Crystal	Space group	System	measured	Functional	Remark	Sommerfeld coefficient [mJ/(mol K²)]
Ge<sub>2</sub>NbTaZr<sub>2</sub>	Immm, #71	-	-	PBEsol+DMFT	-	6.858
Ni<sub>4</sub>PtZr	F-43m, #216	at 7.5 GPa	-	PBEsol+DMFT	-	21.354
Ge<sub>2</sub>MoSi<sub>2</sub>Ti	F222, #22	-	-	PBEsol+DMFT	-	5.742
Ag<sub>7</sub>Co	Fm-3m, #225	on the lattice of CoPd7	-	PBEsol+DMFT	-	49.376
CoFe<sub>4</sub>Ga<sub>5</sub>	P4/mmm, #123	+2% biaxial strain in the (001) plane	-	PBEsol+DMFT	-	57.56
Co5Al	P-62m	(10-10) surface, 7.4 Å film	-	PBEsol+DMFT	-	127.44
RuTa<sub>2</sub>W<sub>2</sub>	P-1, #2	-	-	PBEsol+DMFT	-	9.735
BaAlNiGe2	F222	-	-	PBEsol+DMFT	-	4.640
AuRh	I4<sub>1</sub>/amd, #141	-	-	PBEsol+DMFT	-	14.246
CoMg<sub>2</sub>Sc<sub>2</sub>	I4/mmm, #139	(110) face, 8.8 Å film	-	PBEsol+DMFT	-	9.250
TiSn2Se6	R-3	-	-	PBEsol+DMFT	doubtful: differences from other cells or methods may come from unequal k-meshes, smearings or other settings	2.160
TaV5W6	Immm	(001) surface, 6.5 Å film	-	PBEsol+DMFT	-	35.36
B<sub>4</sub>Mn	Immm, #71	+1.5% biaxial strain in the (001) plane	-	PBEsol+DMFT	-	10.810
Ga<sub>2</sub>Ni<sub>2</sub>Sr	I4/mmm, #139	-	-	PBEsol+DMFT	-	9.720
C54 Si<sub>2</sub>Ti	Fddd, #70	+1% biaxial strain in the (010) plane	Si2Ti (Fddd): Sommerfeld coefficient = 3.36 mJ/(mol K²) (from 1.6 to 22 K, from the heat capacity, on a single crystal)	PBEsol+DMFT	-	2.982
CoTa<sub>5</sub>	C2/m, #12	-	-	PBEsol+DMFT	-	10.938
N<sub>2</sub>TaVZr<sub>2</sub>	P4mm, #99	-	-	PBEsol+DMFT	-	8.970
Ba<sub>2</sub>Rh<sub>2</sub>Zn	R-3m, #166	-	-	PBEsol+DMFT	-	9.640
β-V2N	P-31m	-	-	PBEsol+DMFT	-	4.950
IrMnRhV	Pmmm, #47	-	-	PBEsol+DMFT	-	33.384
AgCo<sub>6</sub>Ni	P4/mmm, #123	-	-	PBEsol+DMFT	-	262.72
Rh3Co4Ti	Pmm2	-	-	PBEsol+DMFT	-	74.808
Cr2W	Fmmm	-	-	PBEsol+DMFT	-	5.310
PdNi5Te6Se2	R3m	at 1 GPa	-	PBEsol+DMFT	-	29.83
LaYMn2Al6	Fm-3m	-	-	PBEsol+DMFT	-	10.99
Al<sub>6</sub>FeGa<sub>2</sub>	P-62m, #189	(10-10) face, 18.2 Å film	-	PBEsol+DMFT	-	15.885
C<sub>2</sub>Ta<sub>2</sub>TiW	P3m1, #156	-	-	PBEsol+DMFT	-	2.556
Ba<sub>2</sub>MoO<sub>4</sub>	I4/mmm, #139	(001) face, 13.5 Å film	-	PBEsol+DMFT	-	17.080
LiMnRu<sub>2</sub>	R-3m, #166	at 3 GPa	-	PBEsol+DMFT	-	22.244
B<sub>4</sub>Co<sub>3</sub>Fe	Cm, #8	-	-	PBEsol+DMFT	-	16.736
AsCo<sub>2</sub>Te<sub>2</sub>	-	nanosheet, two layers, turned 180°, Te over Co	-	PBEsol+DMFT	-	9.025
Ba<sub>2</sub>F<sub>2</sub>Nb<sub>2</sub>OSe<sub>2</sub>	I4/mmm, #139	-	-	PBEsol+DMFT	-	19.881